DFT results

| Crystal | Space group | Case | Method | Result | experiment |
|---|---|---|---|---|---|
| Ca$_2$MnB$_{10}$ (calcium manganese boride) | Pbam | - | r2SCAN | principal EFG component V$_{zz}$ at the Ca site 0.78 ×10²¹ V/m²; Ca quadrupolar asymmetry parameter η$_Q$ 0.78; unsigned quadrupole coupling constant (QCC) of Ca 0.767 MHz; position of the highest-frequency peak in the calcium NQR spectrum 0.154 MHz; principal EFG component V$_{zz}$ at the Mn site -7.96 ×10²¹ V/m²; Mn quadrupolar asymmetry parameter η$_Q$ 0.28 | - |
| Zr7B3 | R-3m | - | r2SCAN | formation energy -0.3 eV per atom | - |
| Ga$_3$Al$_3$Sb$_2$PAs$_3$ | Cm | uniaxially strained by -1.5% along [100] | HSE06 | calculated lowest direct band-gap energy E$_{dir}$ 1.748 eV; directionally averaged hole effective mass (harmonic mean) 0.195 m_e; ΔE vs. the undeformed cell 1.987 meV per atom; uniaxial tensile stress (negative in compression) -1.692 GPa | - |
| C$_7$H$_6$N$_4$S$_3$ | P2$_1$ | - | r²SCAN+rVV10 shifted to the HSE06 gap | calculated excess of the optical onset over the energy gap 0.00 eV; threshold energy for direct absorption of 10 per micrometer 1.91 eV; direct optical absorption coefficient α at λ = 589 nm 18 per μm; theoretical maximum power conversion efficiency of a 0.5 μm thick solar cell from direct absorption 26.9 % | - |
| antifluorite sodium telluride | - | - | AM05 | average volume per atom 33 Å³ per atom | volume = 32.42 Å³/atom (diffraction) |
| CsErS$_2$ (cesium erbium sulfide) | R$\bar{3}$m | - | full matrix elements in PBEsol, on HSE06's bands | mobility of holes computed using the full matrix elements 15 cm²/(V s) | - |
| LaNi3Zn2 | Cmmm | - | LDA | density of states within about 0.2 eV of the Fermi energy 0.641 states/eV per atom | - |
| Ba2SrAl2As4 | C2/m | - | r²SCAN+rVV10 | average on-site force constant of Ba 55 N/m; average on-site force constant of Sr 90 N/m; average on-site force constant of Al 123 N/m; average on-site force constant of As 105 N/m | - |